formula  space group  case  functional  V/N [A^3/atom]  lab value
MoP  P-6m2  -0.8% uniaxial strain along [0001]  PW91  14.7  unstrained MoP (P-6m2): volume 14.35 Å³/atom (diffraction)
zincblende aluminum arsenide  F-43m  -  PBEsol  22.8  volume 22.67 Å³/atom (diffraction)
zincblende gallium(III) phosphide  F-43m  +1% biaxial strain in the (001) plane  GFN1-xTB (tight binding)  22.8  unstrained GaP (F-43m): volume 20.24 Å³/atom (diffraction)
PbTi<sub>4</sub>Cl<sub>4</sub>  P-3m1  -  optB86b-vdW  20.9  -